Values from experiment

- WOBr4 (I4, Z = 2): conventional cell volume (lab-measured) 319 Å³
- KBr (Fm-3m, Z = 4, 298 K): conventional cell volume (lab-measured) 286 Å³
- Hg2SO4 (P2/c, Z = 2, 295 K, diffraction): conventional cell volume (lab-measured) 232 Å³
- BaMg(CO3)2 (R-3m, hexagonal axes, Z = 3, X-ray diffraction): conventional cell volume (lab-measured) 366 Å³
- ZrAl3 (Pm-3m, 4 atoms per cell): conventional cell volume (lab-measured) 68 Å³